Simulation summary

AgInGeO4 (I-4) | r²SCAN | bulk modulus: 63 GPa
Fe2Zn (Cmcm) | r²SCAN | stiffness coefficient c44: 126 GPa | stiffness coefficient c55: 43.9 GPa | stiffness coefficient c66: 123 GPa
BaIr2Sn2 (I4/mmm) | r²SCAN | EFG Vzz (Ba): -11.5 ×10²¹ V/m² | (Vxx − Vyy)/Vzz at the Ba site: 0.00 | Ba quadrupolar coupling magnitude: 65.7 MHz | highest ν_NQR(Ba): 32.9 MHz | EFG Vzz (Sn): 9.23 ×10²¹ V/m² | (Vxx − Vyy)/Vzz at the Sn site: 0.00
Mg2Rh5GeSi2 (P4/mbm) | r²SCAN | volume-specific absorption cross-section σ_abs/V of a small sphere in H₂O (400–700 nm): 17 μm²/μm³ | volume-specific absorption cross-section σ_abs/V of a small sphere in H₂O (700–1350 nm): 5.5 μm²/μm³
Ba2CaO2Cl2 (I4/mmm) | r²SCAN | EFG Vzz (Cl): 0.34 ×10²¹ V/m² | (Vxx − Vyy)/Vzz at the Cl site: 0.00 | Cl quadrupolar coupling magnitude: 0.668 MHz | highest ν_NQR(Cl): 0.334 MHz
Ti5Ir6Ga (Immm) | r²SCAN | EFG Vzz (Ga): -1.96 ×10²¹ V/m² | (Vxx − Vyy)/Vzz at the Ga site: 0.26 | Ga quadrupolar coupling magnitude: 8.10 MHz | highest ν_NQR(Ga): 4.09 MHz
Ta5Mn4Co (P4/mmm) | r²SCAN (remark: doubtful: two programs disagree under PBEsol) | length of lattice vector c: 15.25 Å
MgBe2Te3 (Cc), interstitial Te, Δμ at the growth limit of lowest defect ΔHf | r2SCAN+rVV10 with HSE06 band edges | defect formation energy ΔHD,q (q = +3, EF = EV): 2.45 eV | defect formation energy ΔHD,q (q = +2, EF = EV): 1.99 eV | defect formation energy ΔHD,q (q = +1, EF = EV): 2.38 eV | defect formation energy ΔHD,q (q = 0, EF = EV): 2.90 eV | defect formation energy ΔHD,q (q = -1, EF = EV): 4.90 eV | defect formation energy ΔHD,q (q = -2, EF = EV): 7.19 eV
Ca2Co12P7 (P-6) | r2SCAN+DMFT at 600 K with a fixed double counting, paramagnetic, with an assumed rate for phonons (remark: sensitive to the assumed scattering) | S (DMFT, 600 K): -38.5 uV/K
MgGaAlO4 (Imma), (0 0 1) slab | r²SCAN | r2SCAN E_ads(H2, molecular): -0.26 eV
LuCoC2 (P4/nmm) | r2SCAN+rVV10 | calculated electronic band gap: 0.00 eV [observed: LuCoC2 (Amm2): band gap 0 eV (a metal, no gap)]
GaGeAsS (P3m1) | r2SCAN+rVV10 and r2SCAN | valence-band Fröhlich constant: 0.308 | binding energy of the hole polaron: 12 meV | polaron effective mass mp* (holes): 0.43 m_e | mean longitudinal optical phonon energy: 38 meV